* triclinic RbAg3Te2 [P-1, no. 2], ISPIN = 1: r2SCAN+rVV10 E_form -0.45 eV/atom
* monoclinic MoF5 [C2/m, no. 12]: r2SCAN+U+rVV10 E_form -2.62 eV/atom [observed: formation enthalpy -1387 kJ/mol, or -2.396 eV/atom (alkaline hydrolysis calorimetry)]
* monoclinic Y5Ru3 [C2/m, no. 12]: r²SCAN E_form -0.29 eV/atom
* hexagonal ZrOsSi [P-62m, no. 189]: r2SCAN+SOC (remark: doubtful: it includes the strain energy of another functional's geometry) E_form -0.89 eV/atom
* Ag2MgSnTe4 [I-42m]: r2SCAN+rVV10 E_form -0.34 eV/atom
* hexagonal Mn3Sn [P63/mmc, no. 194]: optB88-vdW E_form 0.11 eV/atom
* orthorhombic NiSO4 [Cmcm, no. 63]: vdW-DF-cx E_form -1.16 eV/atom [observed: formation enthalpy -872.9 kJ/mol (298.15 K)]
* trigonal W2Si3As3S4 [P-3, no. 147]: r2SCAN+D4 E_form -0.51 eV/atom
* trigonal B3P2Bi [P3m1, no. 156]: GGA-PBEsol E_form 0.20 eV/atom
* trigonal Hf4TaSe8Te2 [P3m1, no. 156]: HSE (remark: doubtful: it includes the strain energy of another functional's geometry) E_form -1.27 eV/atom
* hexagonal AuSb [P63/mmc, no. 194]: r²SCAN E_form 0.01 eV/atom
* monoclinic Sc2TaBC [C2, no. 5]: GGA-PBEsol E_form -0.43 eV/atom
* Au2In2Sb [P-3m1]: GGA-PBEsol E_form -0.11 eV/atom
* tetragonal Rb2HgPdCl6 [I4/mmm, no. 139]: r2SCAN+rVV10 E_form -1.42 eV/atom
* cubic PbPo [Fm-3m, no. 225]: HSE06+D3 E_form -0.29 eV/atom
* C6H11NO [C2/c]: r2SCAN+rVV10 E_form -0.27 eV/atom
* orthorhombic U3O8 [Cmmm, no. 65]: r2SCAN+U E_form -3.37 eV/atom [observed: U3O8 (alpha): formation enthalpy -3574.8 kJ/mol, or -3.3682 eV/atom (298 K)]
* tetragonal Y3PdMg2 [P4/mmm, no. 123]: GGA-PBEsol E_form -0.35 eV/atom
* triclinic MgZn3Ge4As8 [P1, no. 1]: rev-vdW-DF2 (remark: doubtful: it includes the strain energy of another functional's geometry) E_form -0.15 eV/atom
* monoclinic V2O [P21/c, no. 14], ISPIN = 1: r²SCAN E_form -1.39 eV/atom [observed: V2O (phase not stated): formation enthalpy -456 kJ/mol, or -1.58 eV/atom]
* ZrxMo1−xS2 (x = 0.952) [P-3m1, no. 164], random mixed crystal: r2SCAN+rVV10 E_form -1.73 eV/atom
* tetragonal CaTeSe2 [P4mm, no. 99]: BEEF-vdW E_form -0.82 eV/atom
* Dy14MgZrSe6S18 [C2]: r²SCAN E_form -2.23 eV/atom
* CuHgGaTe3 [Cm]: PET-OMAD-S (machine-learned potential) E_form -0.18 eV/atom
* rhombohedral K8HI4Cl3 [R-3m, no. 166]: r2SCAN+rVV10 E_form -1.71 eV/atom
* tetragonal RbBaNbO4 [P4/nmm, no. 129]: r²SCAN E_form -2.86 eV/atom
* In4P2AsSb [I-4]: GGA-PBEsol E_form -0.15 eV/atom
* tetragonal AuIn3P2Te2 [P-4m2, no. 115]: r²SCAN E_form -0.31 eV/atom
* cubic Ca6Mg2O [Fm-3m, no. 225]: r2SCAN+rVV10 E_form -0.70 eV/atom
* Na4GaCl5 [C2/m]: GGA-PBEsol E_form -1.60 eV/atom
* Sr2PbO4-type Cd2SnO4: B3LYP E_form -1.38 eV/atom
* orthorhombic Bi2ZnB2O7 [Pba2, no. 32]: HSE E_form -1.82 eV/atom